First-principles data

BiPd8Ca3 [R3m]; DFT-r2SCAN; DOS at the Fermi level (SOC included) 0.63 per eV per atom
MgOsO4 [Cmmm], 189Os Mössbauer spectrum; DFT-r2SCAN; osmium isomer shift δIS (rel. to Ir-189 source) -1.29 mm/s
Co2FeMn(001) [P4/mmm]; DFT-r2SCAN; γ_surf 2.65 J/m2
tr6-CaSi2, hole carriers; r²SCAN with spin–orbit coupling (remark: The undoped crystal's own electrons and holes change the coefficient by 10 μV/K or more up to 10²¹ per cm³ at 300 K, up to 10²¹ at 600 K and up to 10²¹ at 900 K, and the second set's often at heavier doping and lower temperature too. Those values, of which some even have their sign reversed, hang on the overlap, and on giving electrons and holes the same relaxation time. r2SCAN can close a real gap. HSE06 gives these bands no gap); thermopower at 900 K for a doping level of 1e+18 cm⁻³ -28 uV/K; thermopower at 900 K for a doping level of 1e+19 cm⁻³ -28 uV/K; thermopower at 900 K for a doping level of 1e+20 cm⁻³ -28 uV/K; thermopower at 900 K for a doping level of 1e+21 cm⁻³ -24 uV/K
AmCa2Na3O6 [C2/m]; DFT-r2SCAN; Am spin moment magnitude (with SOC) 3.80 Bohr magnetons; total ms (with SOC) 3.87 μB per formula unit
GaPtCe [Pnma]; DFT-r2SCAN; magnetic polarization J 0.20 T; spin polarization at EF 50 %
Y2In on c-BN(110); r²SCAN with HSE06 band edges (remark: this method failed its lab check); φBn 3.11 eV; φBp 2.67 eV
CaLu2O4 [Cmcm]; DFT-r2SCAN; calculated electronic band gap 3.48 eV
BiGeF7 [P21]; DFT-r2SCAN; Ps 20.2 μC cm⁻²; barrier height for polarisation switching, upper bound 20.8 meV per atom; upper bound on the polar well depth 20.8 meV per atom; upper limit of the intrinsic coercive field 18.2 MV/cm; nonpolar reference energy per atom above the polar state 20.8 meV per atom
Mn4BC [P4/mbm]; DFT-HSE06; density of electronic states g(E) within roughly 0.4 eV on either side of the Fermi level 0.628 states/eV per atom
Sr3AsN [Imma]; r²SCAN+rVV10 shifted to the HSE06 gap; calculated energy difference ΔE (absorption onset minus band gap) 0.30 eV; energy at which direct absorption first reaches 10 per micrometre 2.68 eV; α_direct at λ = 589 nm 2.8 per μm; ideal PCE at 0.5 μm absorber thickness (direct transitions only) 24.3 %
MgTi2Mo [P4/mmm]; DFT-r2SCAN; average atomic basin volume of magnesium from Bader analysis 8.4 Å3; average atomic basin volume of titanium from Bader analysis 16.2 Å3; average atomic basin volume of molybdenum from Bader analysis 28.4 Å3
ZrO2 [Pca2_1], Fe_i; r²SCAN with HSE06 band edges (remark: further charges may be stable); FWHM at 300 K of the luminescence from electron capture by a centre of charge +3 0.61 eV
Ti2CaO5 [Pmmn], hole carriers; r²SCAN with spin–orbit coupling; thermopower at 600 K for a doping level of 1e+18 cm⁻³ 823 uV/K; thermopower at 600 K for a doping level of 1e+19 cm⁻³ 625 uV/K; thermopower at 600 K for a doping level of 1e+20 cm⁻³ 427 uV/K; thermopower at 600 K for a doping level of 1e+21 cm⁻³ 235 uV/K
Pr2Te4O11 [C2/c]; rev-vdW-DF2; mean atomic volume 15.5 A^3/atom [expt.: volume = 14.89 Å³/atom (diffraction)]
BiTeS [C2/m], electrons as charge carriers; r²SCAN with spin–orbit coupling (remark: The undoped crystal's own electrons and holes change the coefficient by 10 μV/K or more up to 10²⁰ per cm³ at 300 K, up to 10²⁰ at 600 K and up to 10²⁰ at 900 K, and the second set's often at heavier doping and lower temperature too. Those values hang on the overlap, and on giving electrons and holes the same relaxation time. r2SCAN can close a real gap. HSE06 gives these bands no gap); maximum power factor divided by relaxation time at 300 K 34 ×10¹⁰ W/(m K² s); maximum power factor divided by relaxation time at 600 K 66 ×10¹⁰ W/(m K² s); maximum power factor divided by relaxation time at 900 K 79 ×10¹⁰ W/(m K² s)
C17H26N2O9 [P1]; r²SCAN+rVV10; mean atomic volume 8.6 A^3/atom
NiFeTi2Sb2 [R3m]; DFT-HSE06; calculated smallest valence-to-conduction band separation at the same k-point 1.68 eV; calculated band gap in the presence of spin-orbit coupling 1.50 eV; calculated smallest direct gap including spin–orbit coupling (SOC) 1.68 eV
MnY3O7 [C222_1]; r²SCAN+U; distance to the convex hull 83 meV per atom; density 5.20 g/cc
GaAlTa6 [P-4m2]; SevenNet-0 (machine-learned potential) (remark: without LO-TO splitting); maximum zone-center phonon frequency (no LO-TO splitting) 260 cm^-1
Fm-3m CsF(100) on P63/mmc AgAlO2(10-10); r²SCAN+rVV10; interface separation energy 0.297 J/m2; shortest film–substrate distance 2.61 angstrom; dipole-induced potential shift at the interface -1.20 eV
L21 AlCu2Sc; DFT-PBEsol; magnetic moment 0.00 μB per atom
Zn4Pd13La6 [Im-3m]; DFT-r2SCAN; spectral reflectance R(λ) at 450 nm 43 %; spectral reflectance R(λ) at 550 nm 47 %; spectral reflectance R(λ) at 633 nm 53 %; spectral reflectance R(λ) at 650 nm 54 %
PrP3O9 [C2221]; DFT-r2SCAN; position of the strongest infrared absorption band 1280 cm^-1; intensity of the strongest infrared line 1635 km/mol; combined IR intensity of all vibrational modes 10617 km/mol; max. polar LO freq. 1363 cm^-1
CuIr [Pm-3m]; optB86b-vdW; density of electronic states g(E) within roughly 0.2 eV on either side of the Fermi level 1.587 states/eV per atom; average band velocity magnitude at EF 3.235 10⁵ m/s; spin polarization P close to the Fermi level -3.66 %; largest local spin magnetic moment μ_spin 0.434 Bohr magnetons
Y8C3Se3S [R-3m]; DFT-r2SCAN; principal component of the electric field gradient at the carbon site -0.36 ×10²¹ V/m²; (Vxx − Vyy)/Vzz at the C site 0.41; principal component of the electric field gradient at the selenium site -4.45 ×10²¹ V/m²; (Vxx − Vyy)/Vzz at the Se site 0.17; principal component of the electric field gradient at the sulfur site -0.13 ×10²¹ V/m²; (Vxx − Vyy)/Vzz at the S site 0.00
Ga4HgP4Se [R3m]; DFT-HSE06; calculated smallest valence-to-conduction band separation at the same k-point 1.63 eV; calculated band gap in the presence of spin-orbit coupling 1.51 eV; density 5.19 g/cc; E_hull (compound itself excluded from the hull) 29 meV per atom
Sn3S2Se [C2/c]; DFT-PBEsol; density 5.631 g/cc; nearest-neighbor distance averaged over all atoms 2.867 angstrom; a 7.104 angstrom; unit cell dimension b 12.36 angstrom; lattice parameter c 7.121 angstrom; interaxial angle β in the conventional cell 109.6 deg
GaAlSb2 [P-4m2]; GW (G0W0@r²SCAN); calculated smallest valence-to-conduction band separation at the same k-point 1.43 eV; Z(VBM) 0.77; CBM quasiparticle weight Z 0.78; calculated band gap in the presence of spin-orbit coupling 1.05 eV; calculated smallest direct gap including spin–orbit coupling (SOC) 1.22 eV
melt-quenched amorphous (HfO2)0.63(La2O3)0.267(Ta2O5)0.103; r²SCAN+rVV10 (remark: a learned potential made the glass); harmonic specific heat at 500 K 0.337 J/(g K); harmonic specific heat at 600 K 0.346 J/(g K)
Ta1.5V1.5B2 [P4/mbm], statistically disordered mixed crystal; DFT-r2SCAN; mean atomic volume 11.3 A^3/atom
Na2Se5 [C2/m]; WC; ΔHf -0.52 eV per atom